DFT results

Within DFT-r2SCAN, rhombohedral In4Ga3Sb2As5 (R3m, No. 160) is found to have a lowest ω_opt(Γ) (< 0 if imaginary) of 26.37 cm-1, an orientation-averaged phonon thermal conductivity at 300 K of 14.21 W/(m K), a κL (⊥ c, 300 K) of 15.59 W/(m K), a κph ∥ c at 300 K of 11.45 W/(m K) and a lattice thermal conductivity (κxx + κyy + κzz)/3 at 300 K with one isotope per element of 14.30 W/(m K).

Within PET-OMat-S (machine-learned potential), Pd2Co3In3 (P-62m) is found to have a lowest ω_opt(Γ) (< 0 if imaginary) of 42.25 cm-1.

tetragonal MnFeHfGe2 (I-4m2, No. 119) was studied in DFT (LDA), where its lowest ω_opt(Γ) (< 0 if imaginary) equals 102.8 cm-1.

Within DFT-r2SCAN, monoclinic SrAsH (P2_1/m, No. 11) (-0.8% (010) biaxial strain) is found to have a lowest ω_opt(Γ) (< 0 if imaginary) of 64.50 cm-1.

Within DFT-HSE06, CaNiZnSi2 (I-4m2) is found to have a lowest ω_opt(Γ) (< 0 if imaginary) of 115.3 cm-1.

Within DFT-r2SCAN, GeSi5C5Sn (P3m1) (+0.8% biaxial strain in the (0001) plane) is found to have a lowest ω_opt(Γ) (< 0 if imaginary) of 78.36 cm-1.

rhombohedral Ag5Pd (R32, No. 155) was studied in PET-MAD-S 1.6 (machine-learned potential), where its lowest ω_opt(Γ) (< 0 if imaginary) equals 70.79 cm-1.

Within SevenNet-l3i5 (machine-learned potential), monoclinic Ba2Sn3O8 (C2/m, No. 12) (-0.75% (001) biaxial strain) is found to have a lowest ω_opt(Γ) (< 0 if imaginary) of 90.72 cm-1.

Within DFT-r2SCAN, tetragonal SrSc2S4 (I422, No. 97) (in the SrAl2S4 lattice) is found to have a lowest ω_opt(Γ) (< 0 if imaginary) of 52.40 cm-1, an orientationally averaged electronic relative permittivity εr,∞ of 5.367 and a n∞ (orientational average) of 2.317.

Cs2CaS2 (Ibam) was studied in PET-OMAD-S (machine-learned potential), where its lowest ω_opt(Γ) (< 0 if imaginary) equals 26.83 cm-1.

Sn5S2Se2Te (R3m) was studied in DFT-r2SCAN, where its lowest ω_opt(Γ) (< 0 if imaginary) equals 30.40 cm-1.

Within PET-OMat-S (machine-learned potential), tetragonal Ca4La4IrRu (I4/mmm, No. 139) ((001) plane strained biaxially by +1%, remaining dimensions unchanged) is found to have a lowest ω_opt(Γ) (< 0 if imaginary) of -33.87 cm-1.

Within DFT-r2SCAN, rhombohedral La2Se3 (R-3c, No. 167) is found to have a lowest ω_opt(Γ) (< 0 if imaginary) of 51.85 cm-1, an orientation-averaged phonon thermal conductivity at 300 K of 2.109 W/(m K), a κL (⊥ c, 300 K) of 2.024 W/(m K), a κph ∥ c at 300 K of 2.280 W/(m K) and a lattice thermal conductivity (κxx + κyy + κzz)/3 at 300 K with one isotope per element of 2.123 W/(m K).

Within DFT-r2SCAN, MoNi5 (Cmmm) (at 4 GPa) is found to have a lowest ω_opt(Γ) (< 0 if imaginary) of 173.2 cm-1.

rhombohedral Pb4CdSTe4 (R3m, No. 160) was studied in PET-OMAD-S (machine-learned potential), where its lowest ω_opt(Γ) (< 0 if imaginary) equals 30.81 cm-1.

CoPdNi2 (R3m) (-1.2% biaxial strain in the (0001) plane) was studied in DFT-PBEsol, where its lowest ω_opt(Γ) (< 0 if imaginary) equals 79.59 cm-1.

Within DFT-PBEsol, monoclinic MgTa2O6 (C2/m, No. 12) is found to have a lowest ω_opt(Γ) (< 0 if imaginary) of -93.90 cm-1, an orientationally averaged electronic relative permittivity εr,∞ of 4.162 and a n∞ (orientational average) of 2.040. In experiments on MgTa2O6 (P42/mnm), the refractive index is 2.07 (in the basal plane, direct focusing in a polarizing microscope).

Within DFT-HSE06, ZrNbMoPd (F-43m) is found to have a lowest ω_opt(Γ) (< 0 if imaginary) of 150.8 cm-1.

Within rVV10, TiSn2NbS8 (P3m1) is found to have a lowest ω_opt(Γ) (< 0 if imaginary) of 19.94 cm-1.

tetragonal NiCuSn4 (P4/mmm, No. 123) was studied in DFT-r2SCAN, where its lowest ω_opt(Γ) (< 0 if imaginary) equals 64.27 cm-1.

cubic Y2CuAu (Fm-3m, No. 225) was studied in DFT-PBEsol, where its lowest ω_opt(Γ) (< 0 if imaginary) equals 58.73 cm-1.

monoclinic MgHg3SSe2Te (Cm, No. 8) was studied in DFT-r2SCAN, where its lowest ω_opt(Γ) (< 0 if imaginary) equals 20.78 cm-1.

Within DFT-r2SCAN, trigonal Li3ScAs2 (P-3m1, No. 164) is found to have a lowest ω_opt(Γ) (< 0 if imaginary) of 135.1 cm-1.

Within EAM (force field), tetragonal TiCoPtAl (I-4m2, No. 119) (remark: doubtful: it relaxed to a cell whose proportions differ from the given one's by over 8%) is found to have a lowest ω_opt(Γ) (< 0 if imaginary) of 144.3 cm-1.

MnWB4 (Immm) was studied in DFT-r2SCAN (remark: doubtful), where its lowest ω_opt(Γ) (< 0 if imaginary) equals 128.9 cm-1.

Within DFT-HSE06, ZnMoN2 (P63/mmc) (+0.75% biaxial strain in the (10-10) plane) is found to have a lowest ω_opt(Γ) (< 0 if imaginary) of 70.59 cm-1.

orthorhombic BaSrCdBr6 (Imm2, No. 44) was studied in DFT-HSE06, where its lowest ω_opt(Γ) (< 0 if imaginary) equals -59.69 cm-1.

monoclinic Al2S2ClBr (Cm, No. 8) (-1.2% (010) biaxial strain) was studied in rVV10, where its lowest ω_opt(Γ) (< 0 if imaginary) equals 55.09 cm-1.

rhombohedral Ta2W3Mo2 (R-3m, No. 166) was studied in DFT-PBEsol, where its lowest ω_opt(Γ) (< 0 if imaginary) equals 140.0 cm-1, its ab-plane electron-phonon resistivity at 300 K equals 4.873 micro-ohm cm, its phonon contribution to the c-axis resistivity at 300 K equals 5.739 micro-ohm cm, its EPC constant λ equals 0.201 and its electron MFP at 300 K equals 20.42 nm.

Within DFT-PBEsol, InBiS4 (P2/c) is found to have a lowest ω_opt(Γ) (< 0 if imaginary) of -33.98 cm-1.

Within DFT-HSE06, V2MoPd (P4/mmm) is found to have a lowest ω_opt(Γ) (< 0 if imaginary) of 135.2 cm-1.

orthorhombic BaLaCuSe3 (Cmcm, No. 63) (in the BaYCuSe3 lattice) was studied in PET-MAD-S 1.6 (machine-learned potential), where its lowest ω_opt(Γ) (< 0 if imaginary) equals 44.43 cm-1.